Computed values

Compound; Space group; System; Method; Volume [Å³ per atom]; expt.
LiCo2Si; Fm-3m, #225; -; vdW-DF; 10.7; -
Zn7W; I4/mmm, #139; -; PBEsol; 13.8; -
SnCo2RbCl8; R-3, #148; -; r2SCAN+U+rVV10; 26.0; -
lead hexafluorozirconate; Fm-3m, #225; -; r2SCAN; 22.3; -
ordered RbCl0.25Br0.75; Pm-3m, #221; -1.2% uniaxial deformation along [110]; r2SCAN; 40.1; -
C14H19N; P-1, #2; -; r2SCAN+rVV10; 7.7; -
Y2CaTe4; Imma, #74; -; r2SCAN+rVV10; 34.1; -
Bi2Al2La8Ba2O3; I4/mmm, #139; -; r2SCAN; 28.9; -
Ga2Fe; I4/mmm, #139; -; r2SCAN; 13.4; -
Ga5In2P7; R3m, #160; +3% uniaxial deformation along [0001]; PBEsol; 21.9; -
V2TiK6F18; P-3m1, #164; -; PBE+U; 18.2; -
C30H28B2N2O4; P-1; -; r2SCAN+rVV10; 8.8; -
TiMo2Zr6N3; C2/m; -; N12; 16.3; -
Mg2CaSb2; P-3m1, #164; -; r2SCAN+rVV10; 28.1; volume 28.51 Å³/atom (diffraction)
CaRb2Se2O8; R-3m, #166; -0.75% (0001) biaxial strain; PBEsol; 15.4; -
Ge9C; R3m, #160; +1.6% uniaxial deformation along [0001]; r2SCAN+rVV10; 20.7; -